First-principles data

Compound; Space group; Case; experiment; Method; Remark; Result
Mn13ZnSi21P; C2, No. 5; -; -; DFT-HSE06; -; theoretical E_g 0.8 eV
titanium tantalum niobium carbide TiTa2NbC4; I-4m2, No. 119; -; -; PET-OMAD-S (machine-learned potential); -; compression modulus 281 GPa
L10 CuNi; P4/mmm, No. 123; -; -; MACE-MPA-0 (machine-learned potential); -; V/N 11 Å3/atom
intermetallic LaPb3; Pm-3m, No. 221; at a pressure of 8 GPa; LaPb3 (ordered Cu3Au type, Pm-3m) at ambient pressure: a = 4.903 Å; DFT-PBEsol; -; "a-axis length 4.702 angstrom; calculated density 12.15 g/cm3; average nearest-neighbour interatomic distance 3.325 angstrom; minimum first-shell distance around Pb 3.325 angstrom; distance from Pb to its farthest first-shell neighbor 3.325 angstrom; change in cell volume -10.62 %"
titanium(IV) oxide; Pnma, No. 62; -; TiO2 (rutile, P42/mnm): highest zone-centre phonon 826 cm⁻¹ (single crystal, B2g mode); DFT-r2SCAN; without LO-TO splitting; maximum zone-center phonon frequency (no LO-TO splitting) 723 cm⁻¹
Ba2CrSbO6; Fm-3m, No. 225; -; -; r2SCAN+rVV10; -; net spin moment 0.0 μB per atom
silver subfluoride (Ag2F); P-3m1; -1% uniaxial strain along [1-100]; unstrained Ag2F (P-3m1): volume 14.56 Å³/atom (diffraction); MACE-MPA-0 (machine-learned potential); -; V/N 15 Å3/atom
potassium silver tantalum sulfide KAg2TaS4; I-42m, No. 121; -; -; r2SCAN+rVV10; -; "calculated density 5.32 g/cm3; energy relative to competing phases 46 meV atom⁻¹; cohesion energy 4.31 eV per atom"
calcium lead arsenide CaPb2As2; R-3m, No. 166; -; -; rev-vdW-DF2; -; V/N 29 Å3/atom
hafnium nickel silicide HfNiSi; F-43m, No. 216; -; -; DFT-PBEsol; -; theoretical lowest direct band-gap energy E_dir 1.114 eV
delta-titanium(II) hydride; Fm-3m, No. 225; -; volume 7.25 Å³/atom (diffraction); DFT-PBEsol; -; V/N 7 Å3/atom
rhombohedral elemental antimony; -; (0001)-plane biaxial strain: -1%; -; PET-OMAD-S (machine-learned potential); -; "strain energy E_s 1.657 meV atom⁻¹; average in-plane stress (tensile positive) -0.876 GPa"